Calculated properties

Crystal	Symmetry	System	Theory	Computed band gap [eV]	lab value
IrO2	P42/mnm	+2% uniaxial strain along [110]	HSE	0.00	unstrained IrO2 (rutile, P42/mnm): band gap = 0 eV (metallic, no gap)
tetragonal magnesium cadmium zinc selenide (Mg2CdZnSe4)	I-42m, no. 121	-	rev-vdW-DF2	1.53	-
orthorhombic lithium metaborate	Pca21, no. 29	-	an optimally tuned hybrid	11.92	LiBO2 (P21/c): optical gap = 7.56 eV (vacuum-UV transmission cutoff)
tetragonal La-Au-Al compound LaAu6Al	P4/mmm, no. 123	-	HSE	0.00	-